{"compound": "GeNa2O3", "space_group": "Cmc2_1, No. 36", "method": "r2SCAN", "clamped-ion dielectric permittivity ε(∞)": 2.57, "ionic contribution to the dielectric constant": 3.13, "refractive index": 1.60, "birefringence Δn": 0.023, "reflectivity below the band gap": 0.054, "electronic polarisability [Å³ per formula unit]": 6.77, "experiment": "refractive index 1.59 (orthorhombic, at 589 nm)"}
{"compound": "LaO2SSc", "space_group": "P4mm, No. 99", "method": "r2SCAN", "clamped-ion dielectric permittivity ε(∞)": 4.67, "ionic contribution to the dielectric constant": 8.86, "refractive index": 2.16, "birefringence Δn": 0.028, "reflectivity below the band gap": 0.135, "electronic polarisability [Å³ per formula unit]": 12.1}
{"compound": "AuCrS2", "space_group": "R-3m, No. 166", "method": "HSE06", "clamped-ion dielectric permittivity ε(∞)": 8.17, "refractive index": 2.86, "birefringence Δn": 0.190, "reflectivity below the band gap": 0.232, "electronic polarisability [Å³ per formula unit]": 13.0}
{"compound": "CuIn5Se8", "space_group": "P-42m, No. 111", "method": "r2SCAN and r2SCAN+rVV10", "clamped-ion dielectric permittivity ε(∞)": 8.17, "ionic contribution to the dielectric constant": 3.71, "refractive index": 2.86, "birefringence Δn": 0.042, "reflectivity below the band gap": 0.232, "electronic polarisability [Å³ per formula unit]": 64.7}
{"compound": "Cs4Cu3F10", "space_group": "C2, No. 5", "method": "HSE06", "clamped-ion dielectric permittivity ε(∞)": 2.32, "refractive index": 1.52, "birefringence Δn": 0.027, "reflectivity below the band gap": 0.043, "electronic polarisability [Å³ per formula unit]": 22.8}
{"compound": "CoF5Zn", "space_group": "C2/c, No. 15", "method": "HSE06", "clamped-ion dielectric permittivity ε(∞)": 2.58, "refractive index": 1.61, "birefringence Δn": 0.127, "reflectivity below the band gap": 0.054, "electronic polarisability [Å³ per formula unit]": 6.98}
{"compound": "H3NaO6Se2", "space_group": "P2_1/c, No. 14", "method": "HSE06", "clamped-ion dielectric permittivity ε(∞)": 2.71, "refractive index": 1.65, "birefringence Δn": 0.052, "reflectivity below the band gap": 0.059, "electronic polarisability [Å³ per formula unit]": 12.4}
{"compound": "Bi2O2Sr2Te3", "space_group": "C2/m, No. 12", "method": "HSE06", "clamped-ion dielectric permittivity ε(∞)": 11.2, "refractive index": 3.34, "birefringence Δn": 1.517, "reflectivity below the band gap": 0.291, "electronic polarisability [Å³ per formula unit]": 46.3}
{"compound": "Ag2MnSnS4", "space_group": "Pmn21", "method": "r2SCAN and PBEsol+U", "clamped-ion dielectric permittivity ε(∞)": 7.49, "ionic contribution to the dielectric constant": 2.49, "refractive index": 2.74, "birefringence Δn": 0.098, "reflectivity below the band gap": 0.216, "electronic polarisability [Å³ per formula unit]": 30.8}
{"compound": "Li3N4Sr2Ta", "space_group": "Pnnm, No. 58", "method": "r2SCAN", "clamped-ion dielectric permittivity ε(∞)": 5.04, "ionic contribution to the dielectric constant": 10.9, "refractive index": 2.24, "birefringence Δn": 0.053, "reflectivity below the band gap": 0.147, "electronic polarisability [Å³ per formula unit]": 18.6}
{"compound": "wolframite-type MgMoO4", "space_group": "P2/c, No. 13", "method": "LDA", "clamped-ion dielectric permittivity ε(∞)": 4.93}
{"compound": "F3Y", "space_group": "P6_3/m, No. 176", "method": "HSE06", "clamped-ion dielectric permittivity ε(∞)": 2.29, "refractive index": 1.51, "birefringence Δn": 0.048, "reflectivity below the band gap": 0.042, "electronic polarisability [Å³ per formula unit]": 3.84, "experiment": "F3Y (Pnma): electronic permittivity 2.453 (along c, 295 K, polarized infrared reflectance), refractive index 1.46 (at 2500 nm)"}
{"compound": "MnO6P2", "space_group": "C2/c, No. 15", "method": "r2SCAN+U and HSE06", "clamped-ion dielectric permittivity ε(∞)": 2.64, "ionic contribution to the dielectric constant": 3.71, "refractive index": 1.63, "birefringence Δn": 0.019, "reflectivity below the band gap": 0.057, "electronic polarisability [Å³ per formula unit]": 9.22, "experiment": "MnO6P2 (amorphous): refractive index 1.577 (at 546.06 nm, melt-quenched glass)"}
{"compound": "β-Mn2O7V2", "method": "HSE06", "clamped-ion dielectric permittivity ε(∞)": 4.94, "refractive index": 2.22, "birefringence Δn": 0.061, "reflectivity below the band gap": 0.144, "electronic polarisability [Å³ per formula unit]": 18.9}
{"compound": "C4H6NiO6", "space_group": "P2_1/c, No. 14", "method": "r2SCAN+U+rVV10 and HSE06", "clamped-ion dielectric permittivity ε(∞)": 2.61, "ionic contribution to the dielectric constant": 1.39, "refractive index": 1.61, "birefringence Δn": 0.078, "reflectivity below the band gap": 0.055, "electronic polarisability [Å³ per formula unit]": 12.1}
{"compound": "paracostibite (CoSSb)", "method": "r2SCAN", "clamped-ion dielectric permittivity ε(∞)": 21.0, "ionic contribution to the dielectric constant": 5.43, "refractive index": 4.58, "birefringence Δn": 0.074, "reflectivity below the band gap": 0.412, "electronic polarisability [Å³ per formula unit]": 10.5}
{"compound": "Ba2O6PbU", "space_group": "Fm-3m, No. 225", "method": "r2SCAN", "remark": "has imaginary modes", "clamped-ion dielectric permittivity ε(∞)": 5.31, "refractive index": 2.30, "birefringence Δn": 0.000, "reflectivity below the band gap": 0.156, "electronic polarisability [Å³ per formula unit]": 25.3, "maximum polar LO phonon wavenumber [cm⁻¹]": 647}
{"compound": "PbSb2O6-type CaSb2O6", "space_group": "P-31m", "method": "r2SCAN", "clamped-ion dielectric permittivity ε(∞)": 3.36, "ionic contribution to the dielectric constant": 5.56, "refractive index": 1.83, "birefringence Δn": 0.179, "reflectivity below the band gap": 0.086, "electronic polarisability [Å³ per formula unit]": 12.7}
{"compound": "O4V2Zn", "space_group": "I4_1/a, No. 88", "method": "PBEsol+U", "clamped-ion dielectric permittivity ε(∞)": 5.98, "ionic contribution to the dielectric constant": 6.93, "refractive index": 2.45, "birefringence Δn": 0.135, "reflectivity below the band gap": 0.176, "electronic polarisability [Å³ per formula unit]": 11.0}
{"compound": "Ag2SeSrTe", "space_group": "P3m1, No. 156", "method": "r2SCAN and r2SCAN+rVV10", "clamped-ion dielectric permittivity ε(∞)": 7.57, "ionic contribution to the dielectric constant": 5.98, "refractive index": 2.75, "birefringence Δn": 0.014, "reflectivity below the band gap": 0.218, "electronic polarisability [Å³ per formula unit]": 21.8}
{"compound": "Sr2Cu3O4Br2", "space_group": "I4/mmm", "method": "PBEsol+U", "clamped-ion dielectric permittivity ε(∞)": 5.12, "ionic contribution to the dielectric constant": 5.00, "refractive index": 2.26, "birefringence Δn": 0.526, "reflectivity below the band gap": 0.150, "electronic polarisability [Å³ per formula unit]": 27.2}
{"compound": "GeLi2O4Zn", "space_group": "Pmn2_1, No. 31", "method": "r2SCAN", "clamped-ion dielectric permittivity ε(∞)": 3.10, "ionic contribution to the dielectric constant": 3.46, "refractive index": 1.76, "birefringence Δn": 0.080, "reflectivity below the band gap": 0.076, "electronic polarisability [Å³ per formula unit]": 8.41}
{"compound": "AgMo3O6(PO4)2", "space_group": "P21/m", "method": "HSE06", "clamped-ion dielectric permittivity ε(∞)": 3.93, "refractive index": 1.98, "birefringence Δn": 0.274, "reflectivity below the band gap": 0.109, "electronic polarisability [Å³ per formula unit]": 30.3}
{"compound": "BaBr2·2H2O", "space_group": "C2/c, No. 15", "method": "HSE06", "clamped-ion dielectric permittivity ε(∞)": 2.96, "refractive index": 1.72, "birefringence Δn": 0.033, "reflectivity below the band gap": 0.070, "electronic polarisability [Å³ per formula unit]": 13.6, "experiment": "refractive index 1.7266 (monoclinic, anisotropic crystal)"}
{"compound": "FSeY", "space_group": "Cmcm, No. 63", "method": "r2SCAN", "clamped-ion dielectric permittivity ε(∞)": 4.70, "ionic contribution to the dielectric constant": 7.41, "refractive index": 2.17, "birefringence Δn": 0.572, "reflectivity below the band gap": 0.136, "electronic polarisability [Å³ per formula unit]": 8.67}
{"compound": "Gd2MoO12W2", "space_group": "P2_12_12_1, No. 19", "method": "HSE06", "clamped-ion dielectric permittivity ε(∞)": 2.51, "lowest zone-centre optical mode frequency [cm⁻¹]": 34, "max. Gamma-point phonon frequency (incl. LO/TO splitting) [cm⁻¹]": 1028, "width of the range with a negative dielectric constant within the 770–1250 cm⁻¹ window [cm⁻¹]": 128}
{"compound": "F2MoO2", "space_group": "Cmcm, No. 63", "method": "HSE06", "clamped-ion dielectric permittivity ε(∞)": 3.39, "refractive index": 1.84, "birefringence Δn": 0.335, "reflectivity below the band gap": 0.088, "electronic polarisability [Å³ per formula unit]": 6.68}
{"compound": "La3CuO6", "space_group": "P2/m", "method": "HSE06", "clamped-ion dielectric permittivity ε(∞)": 4.65, "refractive index": 2.16, "birefringence Δn": 0.306, "reflectivity below the band gap": 0.134, "electronic polarisability [Å³ per formula unit]": 19.5}
{"compound": "BaGe3O9Ti", "space_group": "P-6c2, No. 188", "method": "HSE06", "clamped-ion dielectric permittivity ε(∞)": 3.22, "refractive index": 1.80, "birefringence Δn": 0.053, "reflectivity below the band gap": 0.081, "electronic polarisability [Å³ per formula unit]": 20.9, "experiment": "BaGe3O9Ti (hexagonal, benitoite-like superstructure): refractive index 1.838 (single crystal, at 589 nm, in the basal plane, 298 K, quenched)"}
{"compound": "KCrO2", "space_group": "R-3m", "method": "HSE06", "clamped-ion dielectric permittivity ε(∞)": 3.90, "refractive index": 1.97, "birefringence Δn": 0.233, "reflectivity below the band gap": 0.107, "electronic polarisability [Å³ per formula unit]": 5.64}
{"compound": "Br3H3NSc", "space_group": "P-1, No. 2", "method": "r2SCAN and r2SCAN+rVV10", "clamped-ion dielectric permittivity ε(∞)": 3.38, "ionic contribution to the dielectric constant": 2.73, "refractive index": 1.84, "birefringence Δn": 0.120, "reflectivity below the band gap": 0.087, "electronic polarisability [Å³ per formula unit]": 16.1}
{"compound": "MnVF4", "space_group": "Cmmm", "method": "HSE06", "clamped-ion dielectric permittivity ε(∞)": 2.34, "refractive index": 1.53, "birefringence Δn": 0.020, "reflectivity below the band gap": 0.044, "electronic polarisability [Å³ per formula unit]": 5.68}